Q: What unit cell volume has been measured for SrCu2(BO3)2 (tetragonal, I-42m, Z = 4)?
A: 538 Å³.

Task: give the experimental result for Rb4SnO4 (P-1, Z = 2, 293 K, diffraction).
Answer: unit cell volume 404 Å³

Q: What unit cell volume has been measured for Li2PbGeS4 (tetragonal, I-42m, 16 atoms per cell, 173 K)?
A: 330 Å³.

Task: give the experimental result for Pd (Fm-3m, 4 atoms per cell).
Answer: unit cell volume 58 Å³

Task: give the experimental result for RbClO3 (R3m, hexagonal axes, 15 atoms per cell, 298 K, X-ray powder diffraction).
Answer: unit cell volume 262 Å³

Q: What unit cell volume has been measured for ThHg2 (P63/mmc, Z = 2, diffraction)?
A: 150 Å³.

Task: give the experimental result for NiSbS (P213, Z = 4, diffraction).
Answer: unit cell volume 203 Å³

Q: What unit cell volume has been measured for K2TiF6 (trigonal, P-3m1, Z = 1)?
A: 132 Å³.

Q: What unit cell volume has been measured for EuCuSeF (P4/nmm, Z = 2, diffraction)?
A: 145 Å³.

Q: What unit cell volume has been measured for Pd3Zr (DO24, P63/mmc, 16 atoms per cell)?
A: 252 Å³.

Task: give the experimental result for La (β (fcc, A1), Fm-3m, 4 atoms per cell, phase stable above 310 C).
Answer: unit cell volume 149 Å³

Q: What unit cell volume has been measured for Ag2Yb (CaC2 type, I4/mmm, Z = 2)?
A: 117 Å³.

Task: give the experimental result for CoTeMoO6 (P21212, Z = 2, powder X-ray diffraction).
Answer: unit cell volume 236 Å³

Q: What unit cell volume has been measured for EuF2 (fluorite type, Fm-3m, 12 atoms per cell)?
A: 195 Å³.

Q: What unit cell volume has been measured for C5H11O2NS (P21, Z = 4, diffraction)?
A: 722 Å³.

Q: What unit cell volume has been measured for LiPN2 (I-42d, 16 atoms per cell)?
A: 149 Å³.